Computed values

1. cubic cadmium pyroniobate (space group Fd-3m), (110) face: r2SCAN+rVV10 (remark: a learned potential puts a cut that couldn't be used 0.19 J/m² lower; the crystal distorts in a learned potential) surface χ (semilocal DFT) 5.15 eV, surface ionization potential (semilocal DFT) 7.69 eV
2. trigonal Cs3CaGe2Br9 (space group P-3m1): r2SCAN+rVV10 calculated E_gap 2.38 eV
3. cubic Mo3Rh (space group Pm-3n): PET-OMat-S (machine-learned potential) GH 79.76 GPa, polycrystalline Young's modulus (Hill) 215.7 GPa, elastic stiffness c11 379.7 GPa, elastic stiffness c12 175.8 GPa, elastic stiffness c44 67.63 GPa, Voigt-Reuss-Hill Poisson ratio ν_VRH 0.352
4. monoclinic BaIn2O4 (space group P21/m), indium on the barium site: DD-RSH-CAM (remark: further charges may be stable) transition level (+1/−1) above Ev 3.53 eV, transition level (+1/−1) below Ec 1.50 eV
5. monoclinic CsRbGeO3 (space group C2/m): r2SCAN electron effective mass perpendicular to the bc plane 0.41 m0, electron effective mass along c 0.42 m0, effective electron mass in the b direction 0.45 m0
6. CaGa2S2Te2 (space group C2): LDA polycrystalline transverse sound velocity 1.846 km/s, θD from elastic constants 204.5 K
7. tetragonal AgCuAl2Se4 (space group I-42m), cobalt substitutional on copper: HSE06 donor level (+1/0) above Ev 1.04 eV, donor level (+1/0) below Ec 0.71 eV
8. Hg3SnSe2F6 (space group P-3m1): r2SCAN+rVV10 average net Bader charge per Hg atom 0.64 e, average net Bader charge per Sn atom 2.83 e, average net Bader charge per Se atom -0.07 e, average net Bader charge per F atom -0.77 e
9. trigonal SrCa2Te3 (space group P-3m1), hole carriers: HSE06 with spin–orbit coupling (S²σ/τ)_max at T = 300 K 5.0 ×10¹⁰ W/(m K² s), (S²σ/τ)_max at T = 600 K 13 ×10¹⁰ W/(m K² s), (S²σ/τ)_max at T = 900 K 21 ×10¹⁰ W/(m K² s)
10. triclinic Li2NiW2O8 (space group P-1): r2SCAN+U elastic tensor component C11 237 GPa, elastic tensor component C12 78.0 GPa, elastic tensor component C13 74.4 GPa, elastic tensor component C22 221 GPa, elastic tensor component C23 90.5 GPa, elastic tensor component C33 209 GPa
11. cubic Eu4Bi3 (space group I-43d): r2SCAN+rVV10 shear elastic modulus 25.1 GPa, Young modulus 62.4 GPa, negative ratio of transverse to axial strain 0.24, ρ 8.69 g/cc, bulk modulus −V(∂P/∂V) 40.3 GPa, universal anisotropy index (5G_V/GR + KV/KR − 6) 0.28
12. cubic Li4PbCu3F12 (space group Im-3): r2SCAN Cu atomic magnetic moment μ(Cu) 0.76 μ_B, F atomic magnetic moment μ(F) 0.06 μ_B
13. CuMnSbS4 (space group Imma): r2SCAN with spin–orbit coupling Cu orbital moment for magnetization along the c axis 0.010 μ_B, Cu orbital moment for magnetization along the a axis 0.011 μ_B
14. orthorhombic ScZrNiCu (space group Amm2): r2SCAN 3d-projected electron count per Cu site in the occupied bands 9.6, barycentre of the filled part of the Cu 3d band referenced to the Fermi energy -3.71 eV
15. tetragonal La4Si2O7Se3 (space group I41/amd), selenium on the silicon site, growth conditions most conducive to defect formation: r2SCAN with HSE06 band edges formation energy at the VBM for charge state +2 6.04 eV, formation energy at the VBM for charge state 0 5.26 eV, formation energy at the VBM for charge state -1 6.71 eV, formation energy at the VBM for charge state -2 7.58 eV, formation energy at the VBM for charge state -3 9.67 eV, formation energy at the VBM for charge state -4 11.45 eV
16. tetragonal InGaSb2(112) [zincblende (110)]/chalcopyrite ZnSnSb2(110) stack, fit 2: r2SCAN+rVV10 with HSE06 band edges (remark: not checked against measurements) valence band offset Ev(InGaSb2) − Ev(ZnSnSb2) 0.03 eV, conduction band offset Ec(InGaSb2) − Ec(ZnSnSb2) -0.22 eV
17. hexagonal La6In2Sb (space group P-62m): r2SCAN ⟨V_Bader⟩(La) 30.9 Å3, ⟨V_Bader⟩(In) 43.4 Å3, ⟨V_Bader⟩(Sb) 41.7 Å3
18. rhombohedral manganese phosphorus triselenide (space group R-3): vdW-DF-cx μ_spin(Mn) 4.15 μ_B; vs observed: ordered moment 4.74 μB (for Mn, 4.2 K, neutron powder diffraction)
19. hexagonal Sr3BAsO3 (space group P63/mmc): PBEsol total (electronic + ionic) dielectric constant 12.7
20. triclinic Li6Ca3MgP2N8 (space group P1): r2SCAN formation energy from the elements -1.02 eV per atom
21. monoclinic Nb4Fe5Ge3 (space group C2/m), j: 0.7, double counting: fixed, bands: pbesol, kelvin: 600: PBEsol+DMFT at 600 K with J = 0.7 eV and a fixed double counting, paramagnetic charge gap of the paramagnetic DMFT solution 0.0 eV, DMFT quasiparticle mass enhancement m*/mb 2.09, Sommerfeld constant per formula unit calculated within DMFT 108.1 mJ/(mol K²), max. long-lived local moment mz (DMFT, PM phase) 0.99 μ_B, largest instantaneous local magnetic moment along one axis from DMFT 1.96 μ_B
22. tetragonal CuAsO4 (space group I-4): r2SCAN formation energy from the elements -0.90 eV per atom
23. tetragonal ordered Cd0.2Zn0.8O (space group I-4m2): r2SCAN Fröhlich α (electrons) 0.560, electron-polaron binding energy Eb 35 meV, electron polaron effective mass 0.17 m0, average LO phonon energy 63 meV
24. amorphous Sc2O3, aluminum substitutional on scandium, site average: r2SCAN (remark: the same calculation in HSE06 failed its lab check; a learned potential made the glass) donor level (+1/0) above Ev 0.31 eV, acceptor level (0/−1) above Ev 4.13 eV